{"compound": "HfAuB4", "space_group": "P6/mmm", "method": "GGA-PBEsol", "remark": "doubtful: the cell is unstable against strain in DFT", "elastic constant C11 [GPa]": 443.2, "elastic constant C12 [GPa]": 104.4, "elastic constant C13 [GPa]": 123.0, "elastic constant C33 [GPa]": 245.9, "elastic constant C44 [GPa]": -193.8}
{"compound": "Ca3Sc2O6", "space_group": "I4/mmm", "system": "on the lattice of Ca3Ga2O6", "method": "GGA-PBEsol", "elastic constant C11 [GPa]": 193.6, "elastic constant C12 [GPa]": 240.8, "elastic constant C13 [GPa]": 127.4, "elastic constant C33 [GPa]": 242.6, "elastic constant C44 [GPa]": 37.29}
{"compound": "PtCu6In", "space_group": "P-6m2", "method": "PET-OMat-S (machine-learned potential)", "elastic constant C11 [GPa]": 136.3, "elastic constant C12 [GPa]": 162.4, "elastic constant C13 [GPa]": 97.99, "elastic constant C33 [GPa]": 218.4, "elastic constant C44 [GPa]": 26.63}
{"compound": "berndtite (SnS2)", "space_group": "P-3m1", "method": "RPBE", "remark": "it relaxed far from the starting structure; from a calculation that gave no moduli", "elastic constant C11 [GPa]": 84.0, "elastic constant C12 [GPa]": 20.6, "elastic constant C13 [GPa]": 0.3, "elastic constant C33 [GPa]": 1.4, "elastic constant C44 [GPa]": 0.2, "elastic constant C66 [GPa]": 31.7, "experiment": "C33 = 39 GPa (2H (also labelled 1T), trigonal berndtite, single crystal, 295 K, rho*v_L^2 from time-domain Brillouin scattering velocity)"}
{"compound": "BaSrBiVO6", "space_group": "R3", "method": "LC-ωPBE", "remark": "doubtful: the cell is unstable against strain in DFT", "elastic constant C11 [GPa]": 147.1, "elastic constant C12 [GPa]": 76.97, "elastic constant C13 [GPa]": 38.84, "elastic constant C33 [GPa]": 76.64, "elastic constant C44 [GPa]": 6.49}
{"compound": "La2InFeO6", "space_group": "R-3", "method": "SevenNet-0+D3(BJ) (machine-learned potential)", "remark": "not the ground state", "elastic constant C11 [GPa]": 229.0, "elastic constant C12 [GPa]": 154.5, "elastic constant C13 [GPa]": 90.78, "elastic constant C33 [GPa]": 213.0, "elastic constant C44 [GPa]": 18.88}
{"compound": "Cu2In3", "space_group": "P-3m1", "method": "PET-OMAD-S (machine-learned potential)", "elastic constant C11 [GPa]": 84.84, "elastic constant C12 [GPa]": 72.82, "elastic constant C13 [GPa]": 57.67, "elastic constant C33 [GPa]": 98.20, "elastic constant C44 [GPa]": 11.28}
{"compound": "RbBr3", "space_group": "R-3m", "system": "keeping the KBr3 lattice", "method": "MACE-MPA-0 (machine-learned potential)", "elastic constant C11 [GPa]": 13.87, "elastic constant C12 [GPa]": 12.28, "elastic constant C13 [GPa]": 13.48, "elastic constant C33 [GPa]": 21.11, "elastic constant C44 [GPa]": -2.33}